First-principles data

Crystal, Space group, System, observed, Theory, Electronic specific heat coefficient [mJ/(mol K²)]
CoIr₂Y₂, Immm, at 10 GPa, -, PBEsol+DMFT, 37.100
Zr2VGe6, C222, -, -, PBEsol+DMFT, 8.703
NiCo₃(112̄0) slab, R3̄m, 3.7 Å film, -, PBEsol+DMFT, 130.80
In₃Co₂, P3̄m1, -, -, PBEsol+DMFT, 24.135
LuNi₂B₂C (lutetium nickel borocarbide), I4/mmm, +0.5% uniaxial strain along [001], "LuNi2B2C (I4/mmm): Sommerfeld coefficient = 20.58 mJ/(mol K²) (at low temperatures, by heat capacity in 9 T, on a polycrystal)", PBEsol+DMFT, 9.912
V₂S₃ (divanadium trisulfide), R3̄c, "(101̄1) facet, 9.3 Å film", -, PBEsol+DMFT, 23.680
VGe₂ (vanadium digermanide), I4/mmm, -, -, PBEsol+DMFT, 3.630
Co₄PtHf, F4̄3m, -, -, PBEsol+DMFT, 84.60